TiPdPtGa (I-4m2)
functional: DFT (r2SCAN)
mean atomic volume: 14.9 Å^3/atom

YNiIn (P-62m)
functional: DFT (r2SCAN)
mean atomic volume: 20.0 Å^3/atom

CaZn2GaAl (Imm2)
functional: MACE-MPA-0 (machine-learned potential)
mean atomic volume: 19.4 Å^3/atom

Ge3Bi2Se3Te3 (R3m)
functional: r2SCAN+rVV10
mean atomic volume: 28.3 Å^3/atom

FeSn3Se (Pm-3m)
functional: DFT (r2SCAN)
mean atomic volume: 23.3 Å^3/atom

GaAl7Sb8 (P3m1)
functional: r2SCAN+rVV10
mean atomic volume: 29.1 Å^3/atom

Fe7Si (Fm-3m)
functional: DFT (r2SCAN)
mean atomic volume: 11.8 Å^3/atom

HfTiCAs (P63mc)
functional: DFT (r2SCAN)
mean atomic volume: 14.6 Å^3/atom

SnGe3Se2STe (Pm)
functional: rVV10
mean atomic volume: 27.0 Å^3/atom

YMoB4 (Pbam)
functional: DFT (r2SCAN)
mean atomic volume: 10.6 Å^3/atom
experimental value: volume = 10.51 Å³/atom (diffraction)

FeBr2F2 (Cmmm)
functional: r2SCAN+U+rVV10
mean atomic volume: 19.9 Å^3/atom

AgCdCl3 (C2/m)
functional: PET-OMAD-S (machine-learned potential)
mean atomic volume: 24.1 Å^3/atom